Computed values

Calculations on Ce3 Cs3 Mn1 S8 [R-3m] with r2SCAN+rVV10 yield a degree of transport spin polarisation of 100 %.
Calculations on O4 Rh1 Sb1 [P21/c] with r²SCAN yield a ratio of bulk to shear moduli (K/G) of 3.14, a longitudinal sound velocity of 6.64 km s⁻¹, a transverse acoustic velocity of 3.14 km s⁻¹, a vm of 3.53 km s⁻¹, a ΘD of 470 K and a lower limit of lattice thermal conductivity of 1.4 W/mK.
With r²SCAN, we obtain for Ni5SnS [P4/mmm] a magnetic moment on the sulfur atom of 0.03 μ_B.
With LDA, we obtain for ordered Ba0.8Ca0.2Se [R-3m] a computed minimum direct energy gap of 1.948 eV.
Calculations on Rb2Pu3TiO12 [R-3] with r2SCAN+U yield an absolute value of eQV_zz/h at the titanium nucleus of 4.61 MHz and a highest nuclear quadrupole resonance frequency of titanium of 0.988 MHz.
Calculations on Co1 F11 Na1 Zr2 [C2/m] with r2SCAN+U yield a mean Bader charge on sodium atoms of 0.92 e, a mean Bader charge on cobalt atoms of 1.60 e, a mean Bader charge on zirconium atoms of 2.90 e and a mean Bader charge on fluorine atoms of -0.76 e.
Calculations on ordered Ba0.5Sr0.5O2 [Cmmm] (-0.5% biaxial strain in the (100) plane) with r2SCAN+D4 yield an E_strained − E_unstrained of 0.415 meV/atom and a direction-averaged in-plane stress σip (positive for tension) of -0.891 GPa.
Calculations on ordered In0.2Ga0.4Al0.4Sb [C2] with HSEsol yield a computed direct band gap of 1.37 eV, a mass density of 5.18 g/cm3 and an E_compound − E_competing phases of 5 meV/atom.
With GGA-PBEsol, we obtain for a Ti substitutional on Nb (site 1 of 2) in Nb3 Ni5 Sb5 [C2] (1 in 6) (remark: doubtful: it relaxed to a cell whose proportions differ from the given one's by over 8%) a ΔE_sub of -0.5 eV.
Calculations on ordered WSe0.5S1.5 [P-6m2] with HSE06 with spin–orbit coupling yield an undoped electrical conductivity over relaxation time at 600 K of 0.00012 ×10¹⁸ per Ω m s and an undoped electrical conductivity over relaxation time at 900 K of 0.0078 ×10¹⁸ per Ω m s.
With r²SCAN, we obtain for Mo6 S8 Sc1 [R-3] a 3d orbital population per Sc atom (occupied states) of 1.5, a Sc 3d-band center vs. EF (occupied states) of -3.16 eV, a 4d orbital population per Mo atom (occupied states) of 5.2, a Mo 4d-band center vs. EF (occupied states) of -2.68 eV, a 3p orbital population per S atom (occupied states) of 4.5 and a S 3p-band center vs. EF (occupied states) of -3.97 eV.
With HSE, we obtain for F_i at the NiGe(101)/Ge(111) interface (1.79×10¹⁴ per cm²) (remark: another sort of site lies lower; an idealized interface; the same calculation in r2SCAN failed its lab check) an energy change on moving from the main interface site to an interstitial site in the bulk of germanium of 1.75 eV, an E(interstitial at interface) − E(main interface site) of 0.00 eV and a relative energy of an interstitial in the bulk of NiGe (main interface site as zero) of 2.93 eV.
Calculations on CaNiPH [P63mc] with MACE-MPA-0 (machine-learned potential) yield a C44 of 32.65 GPa, an isotropic Poisson ratio (VRH) of 0.319, an isotropic aggregate VP of 5.718 km s⁻¹, a transverse sound velocity vt of the polycrystalline aggregate of 2.951 km s⁻¹ and a θD from the mean sound velocity of 398.8 K.
With r2SCAN+rVV10, we obtain for Ho2 Mg1 Se4 [Fd-3m] a volume of 27 Å^3/atom.
With r2SCAN+U+rVV10, we obtain for Fe3(SO4)2(OH)5·2H2O [P1] a 45 component of the elastic stiffness tensor in Voigt notation of -3.6 GPa, a 46 component of the elastic stiffness tensor in Voigt notation of -3.7 GPa and a 56 component of the elastic stiffness tensor in Voigt notation of -1.9 GPa.
Calculations on Ca4 Te5 Y1 [I4/mmm] with r2SCAN+rVV10 yield a 11 component of the elastic stiffness tensor in Voigt notation of 84.4 GPa, a 12 component of the elastic stiffness tensor in Voigt notation of 43.9 GPa, a 13 component of the elastic stiffness tensor in Voigt notation of 13.5 GPa, a 33 component of the elastic stiffness tensor in Voigt notation of 108 GPa, a 44 component of the elastic stiffness tensor in Voigt notation of 20.7 GPa and a 66 component of the elastic stiffness tensor in Voigt notation of 50.1 GPa.
Calculations on Bi1 Cl6 Cu1 K1 [C2] with r2SCAN+U+rVV10 yield a width of the fully spin-polarized energy window below the VBM of 0.05 eV and an absolute difference between majority- and minority-spin CBM energies of 2.95 eV.
With TASK, we obtain for Cu2SiS3 [Cmc21] (-3% biaxial strain in the (001) plane, other dimensions held) a computed minimum direct energy gap of 2.112 eV. Experimentally, unstrained Cu2SiS3 (Cc) has a band gap of 2.56 eV (powder).
Calculations on Mg2 Sr1 Zn2 [I4/mmm] with PET-MAD-S 1.6 (machine-learned potential) yield a lowest zone-center optical phonon frequency (negative if imaginary) of 101.9 1/cm.
With r²SCAN, we obtain for Hf3PtCu2Zn3 [P-62m] a PDOS(EF) of hafnium 5d orbitals per eV per atom of Hf of 1.21, a PDOS(EF) of platinum 5d orbitals per eV per atom of Pt of 0.25, a PDOS(EF) of copper 3d orbitals per eV per atom of Cu of 0.15 and a PDOS(EF) of zinc 3d orbitals per eV per atom of Zn of 0.015.
Calculations on hole carriers in Rb2U2O7 (rubidium diuranate) [P21/c] with HSE06 with spin–orbit coupling yield a thermopower at 300 K for a doping level of 1e+18 cm⁻³ of 657 μV/K, a thermopower at 300 K for a doping level of 1e+19 cm⁻³ of 459 μV/K, a thermopower at 300 K for a doping level of 1e+20 cm⁻³ of 265 μV/K and a thermopower at 300 K for a doping level of 1e+21 cm⁻³ of 96 μV/K.
With r²SCAN, we obtain for YScPd4Zn2 [R-3m] a bulk modulus of 104 GPa.
Calculations on Ge1 Hf2 O6 [I41/a] with r²SCAN yield a mass density of 9.11 g/cm3, an E_compound − E_competing phases of 22 meV/atom and a cohesive energy (E_coh) of 6.87 eV per atom.
Calculations on Bi1 In1 S3 [P21/m] (+1.6% biaxial strain in the (010) plane) with DD-RSH-CAM yield a computed minimum direct energy gap of 2.453 eV. Measurements on Bi1 In1 S3 (Pnma) find a band gap of 1.3 eV (film, 500 nm, optical absorption).
With r²SCAN, we obtain for B4 O9 Sc2 [C2] a computed VBM–CBM gap of 4.5 eV.
With r2SCAN+rVV10, we obtain for C10H10ClNO [P21] a band gap pressure coefficient of -57.2 meV/GPa, a computed volume deformation potential of the band gap aV of 0.77 eV, a computed rate of change of the minimum vertical gap with the natural logarithm of volume of 0.72 eV and a bulk modulus under hydrostatic loading of 13.4 GPa.
Calculations on the 119Sn Mössbauer resonance in Ca2 Ga5 Sn1 [Cmcm] with r²SCAN yield an isomeric shift of Sn referred to CaSnO3 or SnO2 of 1.85 mm/s, a quadrupolar splitting for Sn of 0.98 mm/s, a tin electric field gradient (Vzz) of -11.8 ×10²¹ V/m² and an asymmetry parameter of the electric field gradient at Sn of 0.07.
With r²SCAN, we obtain for ordered Mg0.2Zn0.8S [P3m1] (at 300 K) a cubic anharmonic force as a percentage of the harmonic force at classical thermal displacements of 21 and a percentage contribution of four-phonon processes to the scattering of heat-carrying phonons of 12.
With r²SCAN, we obtain for ordered Sr0.5Ca0.5AgZn [P-3m1] an ε2 at 0.5 eV excluding the intraband (Drude) term of 49, an ε2 at 0.75 eV excluding the intraband (Drude) term of 32, an ε2 at 1 eV excluding the intraband (Drude) term of 17, an ε2 at 1.25 eV excluding the intraband (Drude) term of 21, an ε2 at 1.5 eV excluding the intraband (Drude) term of 18 and an ε2 at 2 eV excluding the intraband (Drude) term of 8.4.
Calculations on LiNiI4 [P2/m] with HSE (remark: doubtful: it includes the strain energy of another functional's geometry) yield a formation energy of -0.7 eV per atom.
Calculations on Au1 H4 Na3 [Pmn21] with r²SCAN yield an effective mass of electrons along the crystallographic a axis of 0.43 m₀, an electron effective mass along b of 0.63 m₀ and an electron effective mass along c of 0.92 m₀.
Calculations on Hf2Cr3Mn [R-3m] (+3.6% uniaxial strain along [11-20], other dimensions held) with PET-OMat-S (machine-learned potential) yield a lowest zone-center optical phonon frequency (negative if imaginary) of 146.5 1/cm.